Calculated properties

As measured, Fe2TiO4 (spinel (low-pressure phase), Fd-3m) has a bulk modulus of 144 GPa (powder, 300 K, equation-of-state fit to XRD volumes). As measured, Fe2TiO4 (ulvöspinel, Fd-3m) has a density of 4.8 g/cm³. Calculations on Fe2TiO4 [C2/c] with r²SCAN+U yield a G of 51.3 GPa, a modulus of elasticity in tension of 139 GPa, a Poisson's ratio (μ) of 0.36, a density of 4.74 g/cm^3, a bulk modulus of 159 GPa and a universal anisotropy index A^U of 1.1.